CaFe7MnO24Sr7 (space group #160) | r2SCAN+U | log moment slope with log volume 0.32 | hydrostatic bulk modulus 165 GPa
RbAg2MnBr6 (space group P1) | r2SCAN+U+rVV10 | field gradient Vzz (Rb) 1.90 ×10²¹ V/m² | field gradient's asymmetry (Rb) 0.82 | quadrupole coupling size (Rb) 6.13 MHz | highest NQR line (Rb) 3.40 MHz | field gradient Vzz (Mn) 3.26 ×10²¹ V/m² | field gradient's asymmetry (Mn) 0.24
Ga5Mg5Sn (space group #187) | r²SCAN | states at the Fermi level 0.29 per eV per atom
BeCdS2 (space group #115) | r²SCAN | highest phonon frequency 580 cm-1 | highest longitudinal phonon frequency at gamma 580 cm-1 | mean phonon frequency 268 cm-1 | Debye temperature of the mean phonon frequency 513 K | widest phonon gap 19 cm-1 | zero point energy 49.8 meV/atom
CrS2Sb (space group #11) | r²SCAN | formation energy -0.68 eV/atom
LaTe3Y (space group #63), F_Te, 8f (0, 0.35, 0.56) | r2SCAN+rVV10 with HSE06 band edges | transition level above valence band (+1/0) 0.55 eV | transition level below conduction band (+1/0) 0.02 eV
Gd2MoO6 (space group #15) | r²SCAN | elastic constant (C11) 188 GPa | elastic constant (C12) 68.5 GPa | elastic constant (C13) 87.2 GPa | elastic constant (C22) 199 GPa | elastic constant (C23) 77.5 GPa | elastic constant (C33) 231 GPa
Ba2P2Sc (space group #15) | GGA-PBEsol | density of states within about 0.4 eV of the Fermi level 0.588 states/eV per atom
O24Ti7Zr5 (space group #7) | HSE | computed least direct gap 4.82 eV
Al15HfTb4 (space group #166) | r²SCAN | states at the Fermi level per eV per atom of its element (Tb 5d) 0.35 | states at the Fermi level per eV per atom of its element (Hf 5d) 0.44 | states at the Fermi level per eV per atom of its element (Al 3p) 0.15
amorphous 57.5TiO₂–27.6SiO₂–7.5La₂O₃–7.5Nb₂O₅ (mol%) | r2SCAN+rVV10 (remark: a learned potential made the glass; this method failed its lab check; its conductivities tend to be low) | Allen-Feldman thermal conductivity at 300 K 0.880 W/(m K) | thermal diffusivity at 300 K 0.383 mm²/s
Cm2O2S (space group #164) | r²SCAN | distance to the next valence band of its spin 0.00 eV
cubic AlP (110) grown on HfO2 (010) (Pbca) | r2SCAN+rVV10 | work of separation 2.10 J/m² | shortest distance across 1.78 Å | interface dipole 0.78 eV
Au2InPd9 (space group #123) | r²SCAN | unscreened plasma energy of free electrons 5.03 eV | least unscreened plasma energy over polarisations 4.58 eV | plasmonic quality −ε1/ε2 at 633 nm 0.66 | sunlight absorbed by an opaque piece 30 % | daylight through a 10 nm film 27 % | width of hyperbolic range 0.00 eV
GdCoAl5 (space group P4/mmm) | r²SCAN | unscreened plasma energy of free electrons 3.72 eV | lowest plasmon 15.85 eV | sunlight absorbed by an opaque piece 46 % | daylight through a 10 nm film 22 % | mean interband ε2 from 800 to 2500 nm 25
Mn2Se6V (space group #12), T = 600 K | r2SCAN+rVV10 | frequency below which heat is carried (50%) 41 cm-1 | frequency below which heat is carried (90%) 91 cm-1
PdSe2 on TiNBr | r2SCAN+rVV10 (remark: unreliable, as it has next to no gap) | binding energy 11.64 meV/Å² | spacing 3.331 Å | interface dipole -0.067 eV
BaCuSb2 (space group #63) | r2SCAN+rVV10 | volume 27.4 Å³/atom
Fe2NV4 (space group #227) | r²SCAN | nearest neighbours (V–N) 2.02 Å | nearest neighbours (V–Fe) 2.35 Å
Ir2Ti (space group #12) | r²SCAN | formation energy -0.81 eV/atom
O17Pa3Rb4Si4 (space group #12) | r²SCAN | magnetic moment 0.04 μB/atom
S2Zr (space group #11), (100)-oriented surface, 19.2 Å slab | r²SCAN | surface ionization energy 6.29 eV [expt.: S2Zr (P-3m1): surface ionisation energy = 6.9 eV (single crystal, (001) face, photoemission threshold)]
N10Si7Sr (space group #7), Si_i, at the chemical potential limit most favorable to the defect | r2SCAN with HSE06 band edges | formation energy with Fermi level at valence band top (charge -2) 13.14 eV | formation energy with Fermi level at valence band top (charge -3) 18.77 eV | formation energy with Fermi level at valence band top (charge -4) 22.85 eV
B4Cr3GdO12 (space group #155) | r2SCAN+U | mean Bader basin volume (Gd) 14.6 Å³ | mean Bader basin volume (Cr) 7.7 Å³ | mean Bader basin volume (B) 1.4 Å³ | mean Bader basin volume (O) 12.7 Å³